r2SCAN+U predicts that Sc₂TiVO₆ (scandium titanium vanadium oxide) (space group R3, #146) (at 600 K) has an a-axis phonon thermal conductivity κ_ph of 5.7 W/m·K, a lattice thermal conductivity κ_l in the b direction of 5.7 W/m·K and a κ_L along c of 5.7 W/m·K.

r2SCAN+rVV10 gives gamma-InSe (space group R3m) (at 300 K) a phonon thermal conductivity of 8.2 W/m·K, a κ_lat without phonon-isotope scattering of 8.3 W/m·K, a lattice thermal conductivity including grain-boundary scattering (100 nm grains) of 4.3 W/m·K, a phonon thermal diffusivity D_ph of 6.1 mm²/s, a heat capacity at constant volume (C_v) of 1.35 MJ/(m³ K) and a heat-capacity-weighted mean anharmonic linewidth relative to frequency (%) of 0.90. As measured, it has a thermal conductivity of 0.76 W/(m K) (along c, 295 K, time-domain thermoreflectance).

r2SCAN meta-GGA gives Cu₃VTe₂Se₂ (space group Cmm2, #35) (at 600 K) a phonon thermal conductivity of 2.8 W/m·K, a κ_lat without phonon-isotope scattering of 2.8 W/m·K, a lattice thermal conductivity including grain-boundary scattering (100 nm grains) of 1.8 W/m·K, a phonon thermal diffusivity D_ph of 1.6 mm²/s, a heat capacity at constant volume (C_v) of 1.72 MJ/(m³ K) and a heat-capacity-weighted mean anharmonic linewidth relative to frequency (%) of 3.2.

r2SCAN+rVV10 gives Ba₄Fe₂S₄I₅ (space group I4/m, #87) (at 600 K) an a-axis phonon thermal conductivity κ_ph of 0.46 W/m·K, a lattice thermal conductivity κ_l in the b direction of 0.46 W/m·K and a κ_L along c of 0.62 W/m·K.

r2SCAN meta-GGA predicts that Sr2ScTaO6 (space group P21/c) (at 600 K) has a phonon thermal conductivity of 2.0 W/m·K, a κ_lat without phonon-isotope scattering of 2.0 W/m·K, a lattice thermal conductivity including grain-boundary scattering (100 nm grains) of 1.8 W/m·K, a phonon thermal diffusivity D_ph of 0.68 mm²/s, a heat capacity at constant volume (C_v) of 2.97 MJ/(m³ K) and a heat-capacity-weighted mean anharmonic linewidth relative to frequency (%) of 6.6.

r2SCAN+rVV10 predicts that TeSe5 (space group C2) (at 600 K) has an a-axis phonon thermal conductivity κ_ph of 0.42 W/m·K, a lattice thermal conductivity κ_l in the b direction of 0.49 W/m·K and a κ_L along c of 1.5 W/m·K.

r2SCAN+U gives Na₃Ni(CO₃)(PO₄) (space group P2₁/m, #11) (at 300 K) an a-axis phonon thermal conductivity κ_ph of 1.9 W/m·K and a κ_L along c of 1.8 W/m·K.

r2SCAN meta-GGA gives BiZn2ScO6 (space group R3) (at 600 K) a phonon thermal conductivity of 1.9 W/m·K, a κ_lat without phonon-isotope scattering of 1.9 W/m·K, a lattice thermal conductivity including grain-boundary scattering (100 nm grains) of 1.6 W/m·K, a phonon thermal diffusivity D_ph of 0.56 mm²/s, a heat capacity at constant volume (C_v) of 3.34 MJ/(m³ K) and a heat-capacity-weighted mean anharmonic linewidth relative to frequency (%) of 7.6.

r2SCAN meta-GGA gives Cd2GeAs4 (space group Pnma) (at 300 K) an a-axis phonon thermal conductivity κ_ph of 2.4 W/m·K, a lattice thermal conductivity κ_l in the b direction of 3.7 W/m·K and a κ_L along c of 3.0 W/m·K.

r2SCAN meta-GGA gives Tm₂ZnS₄ (thulium zinc sulfide) (space group Pnma, #62) (at 300 K) an a-axis phonon thermal conductivity κ_ph of 3.6 W/m·K, a lattice thermal conductivity κ_l in the b direction of 5.1 W/m·K and a κ_L along c of 4.9 W/m·K.

r2SCAN+U gives mullite-type NdMn₂O₅ (at 300 K) a phonon thermal conductivity of 13 W/m·K, a κ_lat without phonon-isotope scattering of 13 W/m·K, a lattice thermal conductivity including grain-boundary scattering (100 nm grains) of 6.4 W/m·K, a phonon thermal diffusivity D_ph of 5.0 mm²/s, a heat capacity at constant volume (C_v) of 2.66 MJ/(m³ K) and a heat-capacity-weighted mean anharmonic linewidth relative to frequency (%) of 0.94.

r2SCAN meta-GGA predicts that Mn₂Hf₃S₈ (manganese hafnium sulfide) (space group C2/m, #12) (at 300 K) has a phonon thermal conductivity of 3.5 W/m·K, a κ_lat without phonon-isotope scattering of 3.5 W/m·K, a lattice thermal conductivity including grain-boundary scattering (100 nm grains) of 2.0 W/m·K, a phonon thermal diffusivity D_ph of 2.0 mm²/s, a heat capacity at constant volume (C_v) of 1.76 MJ/(m³ K) and a heat-capacity-weighted mean anharmonic linewidth relative to frequency (%) of 2.9.

r2SCAN meta-GGA predicts that YScW₂N₆ (yttrium scandium tungsten nitride) (space group C2/c, #15) (at 600 K) has an a-axis phonon thermal conductivity κ_ph of 4.0 W/m·K, a lattice thermal conductivity κ_l in the b direction of 3.0 W/m·K and a κ_L along c of 5.5 W/m·K.

r2SCAN+rVV10 predicts that CsGdHgSe₃ (cesium gadolinium mercury selenide) (space group Cmcm, #63) (at 300 K) has an a-axis phonon thermal conductivity κ_ph of 1.5 W/m·K, a lattice thermal conductivity κ_l in the b direction of 0.49 W/m·K and a κ_L along c of 1.1 W/m·K.

r2SCAN meta-GGA gives Ca2HfO4 (space group Pbca) (at 600 K) an a-axis phonon thermal conductivity κ_ph of 3.0 W/m·K, a lattice thermal conductivity κ_l in the b direction of 2.8 W/m·K and a κ_L along c of 2.6 W/m·K.

r2SCAN meta-GGA gives CaGe(PO₄)₂ (space group C2/c, #15) (at 600 K) an a-axis phonon thermal conductivity κ_ph of 1.8 W/m·K, a lattice thermal conductivity κ_l in the b direction of 3.2 W/m·K and a κ_L along c of 2.3 W/m·K.

r2SCAN+rVV10 gives K3SbS4 (space group Cmc21) (at 300 K) a phonon thermal conductivity of 0.43 W/m·K, a κ_lat without phonon-isotope scattering of 0.43 W/m·K, a lattice thermal conductivity including grain-boundary scattering (100 nm grains) of 0.42 W/m·K, a phonon thermal diffusivity D_ph of 0.32 mm²/s, a heat capacity at constant volume (C_v) of 1.36 MJ/(m³ K) and a heat-capacity-weighted mean anharmonic linewidth relative to frequency (%) of 7.0.

r2SCAN meta-GGA gives Nd₃FeGaS₇ (neodymium iron gallium sulfide) (space group P6₃, #173) (at 300 K) an a-axis phonon thermal conductivity κ_ph of 0.65 W/m·K, a lattice thermal conductivity κ_l in the b direction of 0.65 W/m·K and a κ_L along c of 1.3 W/m·K.

r2SCAN+U gives brownmillerite-type Ca₂MnFeO₅ (at 600 K) an a-axis phonon thermal conductivity κ_ph of 2.5 W/m·K, a lattice thermal conductivity κ_l in the b direction of 2.4 W/m·K and a κ_L along c of 2.7 W/m·K.

r2SCAN meta-GGA predicts that BiMgO(AsO₄) (space group P1̄, #2) (at 300 K) has an a-axis phonon thermal conductivity κ_ph of 4.6 W/m·K, a lattice thermal conductivity κ_l in the b direction of 4.2 W/m·K and a κ_L along c of 4.5 W/m·K.

r2SCAN+U predicts that AgZnFeF₆ (silver zinc iron fluoride) (space group P3̄1c, #163) (at 300 K) has a phonon thermal conductivity of 1.6 W/m·K, a κ_lat without phonon-isotope scattering of 1.6 W/m·K, a lattice thermal conductivity including grain-boundary scattering (100 nm grains) of 1.4 W/m·K, a phonon thermal diffusivity D_ph of 0.61 mm²/s, a heat capacity at constant volume (C_v) of 2.61 MJ/(m³ K) and a heat-capacity-weighted mean anharmonic linewidth relative to frequency (%) of 5.3.

r2SCAN meta-GGA gives SrHg2O2Cl2 (space group P21/c) (at 600 K) an a-axis phonon thermal conductivity κ_ph of 0.68 W/m·K, a lattice thermal conductivity κ_l in the b direction of 0.66 W/m·K and a κ_L along c of 0.62 W/m·K.

r2SCAN meta-GGA gives CaTcO₃ (calcium technetium oxide) (space group Pnma, #62) (at 300 K) an a-axis phonon thermal conductivity κ_ph of 9.1 W/m·K, a lattice thermal conductivity κ_l in the b direction of 8.8 W/m·K and a κ_L along c of 8.8 W/m·K.

r2SCAN meta-GGA gives KCr₅S₈ (potassium chromium sulfide) (space group C2/m, #12) (at 600 K) an a-axis phonon thermal conductivity κ_ph of 1.3 W/m·K, a lattice thermal conductivity κ_l in the b direction of 3.5 W/m·K and a κ_L along c of 1.1 W/m·K.

r2SCAN+rVV10 predicts that Mg₂TeS (space group R3m, #160) (at 600 K) has a phonon thermal conductivity of 4.9 W/m·K, a κ_lat without phonon-isotope scattering of 5.0 W/m·K, a lattice thermal conductivity including grain-boundary scattering (100 nm grains) of 3.6 W/m·K, a phonon thermal diffusivity D_ph of 3.4 mm²/s, a heat capacity at constant volume (C_v) of 1.47 MJ/(m³ K) and a heat-capacity-weighted mean anharmonic linewidth relative to frequency (%) of 2.6.

r2SCAN+U gives CaFeF₅ (calcium iron fluoride) (space group P2₁/c, #14) (at 300 K) a phonon thermal conductivity of 1.8 W/m·K, a κ_lat without phonon-isotope scattering of 1.8 W/m·K, a lattice thermal conductivity including grain-boundary scattering (100 nm grains) of 1.7 W/m·K, a phonon thermal diffusivity D_ph of 0.74 mm²/s, a heat capacity at constant volume (C_v) of 2.48 MJ/(m³ K) and a heat-capacity-weighted mean anharmonic linewidth relative to frequency (%) of 6.1.

r2SCAN meta-GGA predicts that CuBe₂GaS₄ (copper beryllium gallium sulfide) (space group I4̄2m, #121) (at 300 K) has an a-axis phonon thermal conductivity κ_ph of 21 W/m·K, a lattice thermal conductivity κ_l in the b direction of 21 W/m·K and a κ_L along c of 17 W/m·K.

r2SCAN meta-GGA gives Na₃LiWO₅ (sodium lithium tungsten oxide) (space group P1̄, #2) (at 300 K) a phonon thermal conductivity of 2.5 W/m·K, a κ_lat without phonon-isotope scattering of 2.5 W/m·K, a lattice thermal conductivity including grain-boundary scattering (100 nm grains) of 2.0 W/m·K, a phonon thermal diffusivity D_ph of 0.89 mm²/s, a heat capacity at constant volume (C_v) of 2.87 MJ/(m³ K) and a heat-capacity-weighted mean anharmonic linewidth relative to frequency (%) of 3.6.

r2SCAN+U predicts that Ba3Fe2RhO9 (space group P63mc) (at 300 K) has an a-axis phonon thermal conductivity κ_ph of 3.2 W/m·K, a lattice thermal conductivity κ_l in the b direction of 3.2 W/m·K and a κ_L along c of 2.7 W/m·K.

r2SCAN meta-GGA predicts that α-NbO(PO₄) (at 300 K) has a phonon thermal conductivity of 9.9 W/m·K, a κ_lat without phonon-isotope scattering of 9.9 W/m·K, a lattice thermal conductivity including grain-boundary scattering (100 nm grains) of 6.9 W/m·K, a phonon thermal diffusivity D_ph of 4.4 mm²/s, a heat capacity at constant volume (C_v) of 2.25 MJ/(m³ K) and a heat-capacity-weighted mean anharmonic linewidth relative to frequency (%) of 1.4.

r2SCAN+rVV10 predicts that Ga₂Te₅ (gallium telluride) (space group C2/m, #12) (at 300 K) has an a-axis phonon thermal conductivity κ_ph of 0.80 W/m·K, a lattice thermal conductivity κ_l in the b direction of 5.8 W/m·K and a κ_L along c of 1.1 W/m·K.

r2SCAN meta-GGA gives Ca₂CuCoN₂ (calcium copper cobalt nitride) (space group Pmmm, #47) (at 600 K) an a-axis phonon thermal conductivity κ_ph of 14 W/m·K, a lattice thermal conductivity κ_l in the b direction of 8.9 W/m·K and a κ_L along c of 2.9 W/m·K.